## hcp strontium
r2SCAN-L results
mean atomic volume: 55 Å^3/atom
expt.: Sr (Fm-3m): volume 56.32 Å³/atom (diffraction)

## Rb2AgHgCl6 (P21/c)
r2SCAN+rVV10 results
mean atomic volume: 28 Å^3/atom

## Ca2MnO3 (P-3m1)
rigid-ion Morse (force field) results
mean atomic volume: 13 Å^3/atom

## Mg2HgZnTeS3 (Cm, #8)
PBEsol+U results
mean atomic volume: 24 Å^3/atom

## Au2In2BiSb (P-4m2, #115), +1% isotropic strain within the (001) plane
hybrid DFT (HSE06) results
mean atomic volume: 26 Å^3/atom

## FexMn1−xAl6 (x = 0.75) (Cmcm, #63), random mixed crystal
DFT (r2SCAN) results
mean atomic volume: 15 Å^3/atom

## BaHfV2O8 (P-3m1), +2% biaxial strain in the (10-10) plane
DFT (LDA) results
mean atomic volume: 16 Å^3/atom

## RbLiCdS2 (I-4m2, #119)
r2SCAN+rVV10 results
mean atomic volume: 24 Å^3/atom

## calcium iodide (CaI2) (R-3m, #166)
PET-MAD-S 1.6+D3(BJ) (machine-learned potential) results
mean atomic volume: 40 Å^3/atom

## Ca8Bi5As (I-4, #82)
r2SCAN+rVV10 results
mean atomic volume: 30 Å^3/atom

## Zr2ZnC (P6_3/mmc, #194)
DFT (r2SCAN) results
mean atomic volume: 17 Å^3/atom

## TiPd2 (I4/mmm, #139), at 10 gigapascals
PET-OMAD-S (machine-learned potential) results
mean atomic volume: 14 Å^3/atom

## BaY4Si5O17 (P2_1/m, #11)
hybrid DFT (HSE06) results
mean atomic volume: 13 Å^3/atom

## α-Ti (P63/mmc), -1.6% uniaxial strain along [1-100]
GFN1-xTB (tight binding) results
mean atomic volume: 18 Å^3/atom
expt.: unstrained Ti (P63/mmc): volume 17.64 Å³/atom (diffraction)

## Ba3LuPd2O9 (P6_3/mmc, #194)
DFT (r2SCAN) results
mean atomic volume: 14 Å^3/atom

## Na2InPuBr8 (P2/m, #10)
r2SCAN+U results
mean atomic volume: 32 Å^3/atom

## KCdSeF (P6_3mc, #186)
r2SCAN+rVV10 results
mean atomic volume: 25 Å^3/atom

## Ca2CdPSb (Cmc2_1, #36)
PET-OMat-S+D3(BJ) (machine-learned potential) results
mean atomic volume: 26 Å^3/atom

## NaLa2BiTeSe (P-3m1)
rev-vdW-DF2 results
mean atomic volume: 33 Å^3/atom

## Nb2PtNiCu2Al2 (P-4m2)
rVV10 results
mean atomic volume: 15 Å^3/atom

## KSbTe2 (R-3m, #166)
DFT (PBEsol) results
mean atomic volume: 35 Å^3/atom

## MgFeO(BO3) warwickite
r2SCAN+U results
mean atomic volume: 10 Å^3/atom

## LaCu5Ga2 (Immm)
DFT (r2SCAN) results
mean atomic volume: 16 Å^3/atom

## CrMoNi8 (P4/m, #83)
PET-OMat-S (machine-learned potential) results
mean atomic volume: 11 Å^3/atom

## AuAlS2 (I-42d, #122)
DFT (LDA) results
mean atomic volume: 20 Å^3/atom

## LaMgPtAl (C2/m)
DFT (r2SCAN) results
mean atomic volume: 22 Å^3/atom

## AlBiO3 (C2/m, #12), +2% isotropic strain within the (001) plane
DFT (LDA) results
mean atomic volume: 12 Å^3/atom

## Tl3Ca2Cl7 (Cmmm, #65)
r2SCAN+rVV10 results
mean atomic volume: 29 Å^3/atom

## ZrMnCoGe (F-43m)
DFT (PBEsol) results
mean atomic volume: 13 Å^3/atom

## Ti5Ge3O (P63/mcm)
DFT (PBEsol) results
mean atomic volume: 14 Å^3/atom

## ScTiO (P4/nmm, #129)
DFT (r2SCAN) results
mean atomic volume: 13 Å^3/atom

## Ag2Zn2O5 (Pna2_1, #33)
DFT (r2SCAN) results
mean atomic volume: 12 Å^3/atom